Crystal & Symmetry & Case & Functional & Result & experimental value \\
\hline
BiGeTe$_3$ & P$\bar{3}$1m, trigonal & - & r²SCAN and r²SCAN+rVV10 & high-frequency dielectric constant 14.8; ε$_{ion}$ 13.6; refraction index 3.85; optical birefringence 0.778; electronic zero-frequency reflectivity R(0) 0.345; electronic contribution to the polarizability 33.4 Å³ per formula unit & - \\
Pt$_4$S$_3$Se & P$\bar{4}$m2, tetragonal & - & HSE06 hybrid DFT & high-frequency dielectric constant 10.7; refraction index 3.27; optical birefringence 0.575; electronic zero-frequency reflectivity R(0) 0.283; electronic contribution to the polarizability 28.3 Å³ per formula unit & - \\
GeO$_6$ScTa & P4$_2$nm, tetragonal & - & HSE06 hybrid DFT & high-frequency dielectric constant 4.29; refraction index 2.07; optical birefringence 0.102; electronic zero-frequency reflectivity R(0) 0.122; electronic contribution to the polarizability 12.3 Å³ per formula unit & - \\
trilithium arsenide & P6$_3$/mmc, hexagonal & - & r2SCAN meta-GGA & high-frequency dielectric constant 6.54; ε$_{ion}$ 4.68; refraction index 2.56; optical birefringence 0.000; electronic zero-frequency reflectivity R(0) 0.192; electronic contribution to the polarizability 9.87 Å³ per formula unit & refractive index = 2.28 (at 589 nm) \\
CsPtS2 & Cmcm & - & r²SCAN+rVV10 shifted to the HSE06 gap & high-frequency dielectric constant 14.3; static electronic birefringence 3.733; birefringence Δn at 589 nm 2.347; absorption threshold for vertical transitions at α = 1 μm⁻¹ 0.82 eV & - \\
Cu$_2$LuO$_4$ & I4$_1$/a, tetragonal & - & HSE06 hybrid DFT & high-frequency dielectric constant 5.97; refraction index 2.44; optical birefringence 0.333; electronic zero-frequency reflectivity R(0) 0.176; electronic contribution to the polarizability 11.0 Å³ per formula unit & - \\
T′-neodymium copper oxide & - & - & HSE06+D3 & high-frequency dielectric constant 4.74 & - \\
MgO$_3$V & Pnma, orthorhombic & - & HSE06 hybrid DFT & high-frequency dielectric constant 5.68; refraction index 2.38; optical birefringence 0.163; electronic zero-frequency reflectivity R(0) 0.167; electronic contribution to the polarizability 6.93 Å³ per formula unit & - \\
Br$_3$CuK$_2$ & Pnma, orthorhombic & - & r²SCAN and r²SCAN+rVV10 & high-frequency dielectric constant 3.11; ε$_{ion}$ 2.47; refraction index 1.76; optical birefringence 0.069; electronic zero-frequency reflectivity R(0) 0.076; electronic contribution to the polarizability 17.1 Å³ per formula unit & - \\
tetragonal samarium orthovanadate & I4$_1$/amd, tetragonal & - & r2SCAN meta-GGA & high-frequency dielectric constant 3.95; ε$_{ion}$ 6.74; refraction index 1.99; optical birefringence 0.199; electronic zero-frequency reflectivity R(0) 0.109; electronic contribution to the polarizability 9.96 Å³ per formula unit & - \\
TlAuCl4 & C2/c & - & HSE06 hybrid DFT & high-frequency dielectric constant 3.91; refraction index 1.98; optical birefringence 0.147; electronic zero-frequency reflectivity R(0) 0.108; electronic contribution to the polarizability 19.1 Å³ per formula unit & - \\
LaTaO4 & P2/c & - & r2SCAN meta-GGA & high-frequency dielectric constant 4.34; ε$_{ion}$ 12.3; refraction index 2.08; optical birefringence 0.115; electronic zero-frequency reflectivity R(0) 0.123; electronic contribution to the polarizability 10.4 Å³ per formula unit & LaTaO4 (monoclinic P21/c): electronic permittivity = 4.63 (ceramic, 300 K, infrared reflectivity fit) \\
Gd$_5$O$_{12}$Y$_3$ & I2$_1$2$_1$2$_1$, orthorhombic & - & HSE06, on the structure from r²SCAN & high-frequency dielectric constant 3.62 & - \\
LaWN3 & R3c & - & r2SCAN meta-GGA & high-frequency dielectric constant 11.5; ε$_{ion}$ 62.1; refraction index 3.39; optical birefringence 0.414; electronic zero-frequency reflectivity R(0) 0.296; electronic contribution to the polarizability 12.0 Å³ per formula unit & - \\
monoclinic silicon diphosphate & P2$_1$/c, monoclinic & - & r2SCAN meta-GGA & high-frequency dielectric constant 2.61; ε$_{ion}$ 3.41; refraction index 1.62; optical birefringence 0.006; electronic zero-frequency reflectivity R(0) 0.056; electronic contribution to the polarizability 9.08 Å³ per formula unit & - \\
silver chromium disulfide & R3m, rhombohedral & - & HSE06 hybrid DFT & high-frequency dielectric constant 8.18; refraction index 2.86; optical birefringence 0.039; electronic zero-frequency reflectivity R(0) 0.232; electronic contribution to the polarizability 12.3 Å³ per formula unit & - \\
yttrium chromate(VI) & Fddd, orthorhombic & - & HSE06 hybrid DFT & high-frequency dielectric constant 3.54; refraction index 1.88; optical birefringence 0.105; electronic zero-frequency reflectivity R(0) 0.094; electronic contribution to the polarizability 25.9 Å³ per formula unit & - \\
scheelite gadolinium orthovanadate & - & - & HSE06 hybrid DFT & high-frequency dielectric constant 4.40; refraction index 2.10; optical birefringence 0.081; electronic zero-frequency reflectivity R(0) 0.126; electronic contribution to the polarizability 9.27 Å³ per formula unit & - \\
F$_5$FeGa & Immm, orthorhombic & - & HSE06 hybrid DFT & high-frequency dielectric constant 2.18; refraction index 1.48; optical birefringence 0.012; electronic zero-frequency reflectivity R(0) 0.037; electronic contribution to the polarizability 5.98 Å³ per formula unit & - \\
trirutile F$_6$Fe$_2$Li & P4$_2$nm, tetragonal & - & HSE06 hybrid DFT & high-frequency dielectric constant 2.53; refraction index 1.59; optical birefringence 0.098; electronic zero-frequency reflectivity R(0) 0.052; electronic contribution to the polarizability 8.16 Å³ per formula unit & - \\
CaH$_6$KN$_3$ & P2$_1$/c, monoclinic & - & HSE06 hybrid DFT & high-frequency dielectric constant 2.61; refraction index 1.62; optical birefringence 0.097; electronic zero-frequency reflectivity R(0) 0.055; electronic contribution to the polarizability 10.1 Å³ per formula unit & - \\
Ag$_2$F$_4$Mg & Cmmm, orthorhombic & - & HSE06 hybrid DFT & high-frequency dielectric constant 2.35; refraction index 1.53; optical birefringence 0.073; electronic zero-frequency reflectivity R(0) 0.044; electronic contribution to the polarizability 8.20 Å³ per formula unit & - \\
IrO$_6$Sr$_3$ & R$\bar{3}$, rhombohedral & - & r²SCAN and HSE06 & high-frequency dielectric constant 4.14; ε$_{ion}$ 7.51; refraction index 2.03; optical birefringence 0.073; electronic zero-frequency reflectivity R(0) 0.116; electronic contribution to the polarizability 19.4 Å³ per formula unit & - \\
bismuth oxyselenide & I4/mmm, tetragonal & geometry from r2SCAN plus rVV10 nonlocal correlation & r2SCAN meta-GGA & high-frequency dielectric constant 11.0 & electronic permittivity = 13.3 (single crystal, in the basal plane, infrared reflectivity fit) \\